Task: estimate the DFT (r2SCAN) result for Sr5Ag2O8 (space group No. 139) (remark: without LO-TO splitting).
Answer: highest-frequency Γ mode without LO–TO splitting 556 cm-1

Q: What does DFT (r2SCAN) give for SrCaO2 (space group I41/amd) (remark: without LO-TO splitting)?
A: The highest-frequency Γ mode without LO–TO splitting is 359 cm-1.

Task: estimate the DFT (PBEsol) result for ScIn2Al (space group No. 119) (remark: without LO-TO splitting).
Answer: highest-frequency Γ mode without LO–TO splitting 225 cm-1

Task: estimate the hybrid DFT (HSE06) result for TiCuZnAl (space group Pmmm) (on the lattice of TiAuZnAl) (remark: without LO-TO splitting).
Answer: highest-frequency Γ mode without LO–TO splitting 321 cm-1

Q: What does SevenNet-l3i5 (machine-learned potential) give for Rb2NiBr5 (space group No. 107) (cell parameters taken from Cs2NiBr5) (remark: without LO-TO splitting)?
A: The highest-frequency Γ mode without LO–TO splitting is 216 cm-1.

Q: What does PET-OMAD-S (machine-learned potential) give for CaLaNiCu (space group Amm2) (-1.5% uniaxial strain along [001]) (remark: doubtful: it relaxed to a cell whose proportions differ from the given one's by over 8%; without LO-TO splitting)?
A: The highest-frequency Γ mode without LO–TO splitting is 204 cm-1.

Q: What does DFT (r2SCAN) give for Co2Ni3Al3 (space group No. 123) (remark: without LO-TO splitting)?
A: The highest-frequency Γ mode without LO–TO splitting is 362 cm-1.

Q: What does DFT (r2SCAN) give for BaMo3O10 (barium trimolybdate) (space group No. 14) (remark: without LO-TO splitting)?
A: The highest-frequency Γ mode without LO–TO splitting is 1000 cm-1.

Task: estimate the DFT (r2SCAN) result for ZrMoZn4 (space group F-43m) (-0.5% biaxial strain in the (111) plane) (remark: without LO-TO splitting).
Answer: highest-frequency Γ mode without LO–TO splitting 325 cm-1

Q: What does PBEsol+D3(BJ) give for 2H-silver aluminate (+2% uniaxial strain parallel to [0001]) (remark: without LO-TO splitting)?
A: The highest-frequency Γ mode without LO–TO splitting is 785 cm-1.
When unstrained AgAlO2 (3-layer polytype, R-3m) is measured, the highest zone-centre phonon is 711 cm⁻¹ (powder, Raman).

Task: estimate the DFT (r2SCAN) result for Ga3PAsN (space group No. 44) (remark: without LO-TO splitting).
Answer: highest-frequency Γ mode without LO–TO splitting 471 cm-1

Task: estimate the DFT-LDA result for SbGaO2S (space group No. 99) (remark: without LO-TO splitting).
Answer: highest-frequency Γ mode without LO–TO splitting 544 cm-1

Task: estimate the PET-MAD-S 1.6 (machine-learned potential) result for PbLaS2F (space group No. 129) (remark: without LO-TO splitting).
Answer: highest-frequency Γ mode without LO–TO splitting 363 cm-1

Task: estimate the vdW-DF3-opt2 result for CdSn (space group No. 221) (remark: without LO-TO splitting).
Answer: highest-frequency Γ mode without LO–TO splitting 86 cm-1

Task: estimate the PET-OMat-S (machine-learned potential) result for hexagonal Sc3In (space group No. 194) (remark: without LO-TO splitting).
Answer: highest-frequency Γ mode without LO–TO splitting 227 cm-1

Task: estimate the r2SCAN+U result for Sr3MnO5 (space group No. 140) (remark: has imaginary modes; without LO-TO splitting).
Answer: highest-frequency Γ mode without LO–TO splitting 768 cm-1

Q: What does SevenNet-0 (machine-learned potential) give for PbO2 (lead dioxide) (space group No. 12) (under 12 GPa pressure) (remark: without LO-TO splitting)?
A: The highest-frequency Γ mode without LO–TO splitting is 548 cm-1.
Experiment gives PbO2 (P42/mnm) at ambient pressure a highest zone-centre phonon of 653 cm⁻¹ (Raman).

Task: estimate the PET-OMat-S (machine-learned potential) result for Mg4AuGa (space group No. 97) (remark: without LO-TO splitting).
Answer: highest-frequency Γ mode without LO–TO splitting 250 cm-1

Q: What does optPBE-vdW give for InSb4Se7 (space group No. 164) (remark: without LO-TO splitting)?
A: The highest-frequency Γ mode without LO–TO splitting is 194 cm-1.

Q: What does PET-OMAD-S+D3(BJ) (machine-learned potential) give for Zr2SnS5Se (space group No. 156) (under 1 GPa pressure) (remark: without LO-TO splitting)?
A: The highest-frequency Γ mode without LO–TO splitting is 358 cm-1.

Q: What does PET-OMat-S (machine-learned potential) give for Ti2PdSi2 (space group No. 127) (remark: without LO-TO splitting)?
A: The highest-frequency Γ mode without LO–TO splitting is 471 cm-1.

Task: estimate the DFT (PBEsol) result for Sn (tin) (space group No. 63) (remark: without LO-TO splitting).
Answer: highest-frequency Γ mode without LO–TO splitting 201 cm-1
In the lab, Sn (beta-Sn, body-centred tetragonal, I41/amd) shows a highest zone-centre phonon of 125.1 cm⁻¹ (300 K, Raman scattering).

Task: estimate the DFT (r2SCAN) result for Al5As3P2 (space group No. 160) (remark: without LO-TO splitting).
Answer: highest-frequency Γ mode without LO–TO splitting 460 cm-1

Task: estimate the r2SCAN+rVV10 result for Ba2CaIn2P4 (space group No. 12) (remark: without LO-TO splitting).
Answer: highest-frequency Γ mode without LO–TO splitting 328 cm-1